Simulation summary

Crystal & Space group & System & Functional & Result & experimental value \\
\hline
cubic Ca2Sn & Fm-3m & - & r2SCAN & E$_f$ -0.76 eV atom⁻¹ & - \\
CsLu3O4Br2 & P4/mmm & - & r2SCAN+rVV10 & mass density 7.44 g/cm^3; energy above the convex hull of competing phases 165 meV atom⁻¹; E$_{coh}$ per atom 6.05 eV atom⁻¹ & - \\
CuNiMnGe & F$\bar{4}$3m & - & r2SCAN & theoretical E$_g$ 0.00 eV & - \\
ZrO$_2$ & Pnma & - & r2SCAN & energy above the convex hull of competing phases 21 meV atom⁻¹ & - \\
AlInPAs & P3m1 & biaxial ε$_∥$ = +2.4%, (0001) plane & HSE06@PBE & theoretical E$_g$ 1.74 eV & - \\
SnS & Ama2 & - & HSE06 with spin-orbit coupling & theoretical E$_g$ 0.69 eV & SnS (alpha-SnS, orthorhombic Pnma): band gap = 1.05 eV \\
NaBa3N & P63/mmc & - & r2SCAN+D3(BJ) & density of electronic states g(E) within roughly 0.2 eV on either side of the Fermi level 0.656 states/eV per atom & - \\
LuLa$_4$S$_4$Cl & R$\bar{3}$m & spin-paired calculation & r2SCAN & E$_f$ -2.24 eV atom⁻¹ & - \\
LuBa$_2$O$_3$F & Pnma & - & HSEsol & E$_f$ -3.38 eV atom⁻¹ & - \\
Zr$_2$HfO$_2$ & Amm2 & - & r2SCAN & mass density 8.69 g/cm^3; E$_{coh}$ per atom 6.97 eV atom⁻¹; DOS at E$_F$ 0.094 per eV per atom & - \\
Th$_9$Cu$_2$P$_2$O$_{16}$ & R$\bar{3}$m & - & r2SCAN & magnetization M 0.00 μB per atom & - \\
Zr2InN & P63/mmc & - & r2SCAN & bulk resistivity at room temperature 31.5 μΩ-cm & - \\